Laboratory data

compound	conventional cell volume (measured)
C13H4O2S5 (P-1, 48 atoms per cell, 296 K, diffraction)	661.4 Å³, or 13.78 Å³ per atom
PH6NO2 (Cmme, 40 atoms per cell, 173 K, diffraction)	342.1 Å³, or 8.55 Å³ per atom
GeBi6Te10 (R-3m, hexagonal axes, 51 atoms per cell, 300 K, powder XRD)	1675 Å³, or 32.85 Å³ per atom
ThFe5 (CaZn5 type, P6/mmm, 6 atoms per cell, X-ray diffraction)	91.62 Å³, or 15.27 Å³ per atom
AgRhO2 (R-3m, hexagonal axes, 12 atoms per cell, powder X-ray diffraction)	151.6 Å³, or 12.64 Å³ per atom
C7H11N3O2S (P-1, 48 atoms per cell, 273 K, diffraction)	465.3 Å³, or 9.69 Å³ per atom
TiO (rock salt, Fm-3m, Z = 4)	72.83 Å³, or 9.10 Å³ per atom
Sm2Cu4Sn5 (I4mm, 22 atoms per cell, diffraction)	492.3 Å³, or 22.38 Å³ per atom
CdH5C5N2O5 (P21/c, 72 atoms per cell, 296 K, diffraction)	766.1 Å³, or 10.64 Å³ per atom
CuH12C6S2O12F4 (P-1, 37 atoms per cell, 153 K, diffraction)	387.9 Å³, or 10.48 Å³ per atom
NiS (B8, P63/mmc, Z = 2, high-temperature modification)	54.31 Å³, or 13.58 Å³ per atom
CeCdAu (P-62m, Z = 3, diffraction)	217.6 Å³, or 24.18 Å³ per atom
Ag3AuSe2 (I4132, Z = 8, powder X-ray diffraction)	988.3 Å³, or 20.59 Å³ per atom
InBi (P4/nmm, Z = 2, 87 K)	119.4 Å³, or 29.84 Å³ per atom
Co21Ge2B6 (Cr23C6 type (tau), Fm-3m, 116 atoms per cell)	1157 Å³, or 9.98 Å³ per atom
BaHgGeSe4 (Ama2, 28 atoms per cell, 153 K, diffraction)	830.1 Å³, or 29.65 Å³ per atom
Ba3Gd2P4S16 (Pbcn, Z = 4, 293 K, diffraction)	2487 Å³, or 24.87 Å³ per atom
TiCo (B2, Pm-3m, Z = 1)	26.81 Å³, or 13.41 Å³ per atom
Pr3IrO7 (orthorhombic defect-fluorite, Cmcm, Z = 4, 300 K, Cmcm setting, powder XRD)	612.9 Å³, or 13.93 Å³ per atom
SbPdSe (P213, Z = 4, diffraction)	252.9 Å³, or 21.08 Å³ per atom
Sr4Cr3O9 (P3, 48 atoms per cell, diffraction)	630.8 Å³, or 13.14 Å³ per atom
YbIn3 (Pm-3m, 4 atoms per cell, diffraction)	98.38 Å³, or 24.60 Å³ per atom